Computed values

| Formula | Space group | System | Theory | Volume V from the PBE functional revised for solids (PBEsol) [Å^3/atom] | Formation energy calculated with the PBEsol functional [eV atom⁻¹] | measured |
|---|---|---|---|---|---|---|
| LaCO | C2/m | compare: mixture | DFT (PBEsol) | 16.75 | -1.891 | formation enthalpy -1339 kJ/mol for La2O2C2 (CO equilibrium pressure over La2O3 + C) |
| Pb2Th3O8 | I4/mmm | compare: mixture | DFT (PBEsol) | 16.12 | -3.064 | - |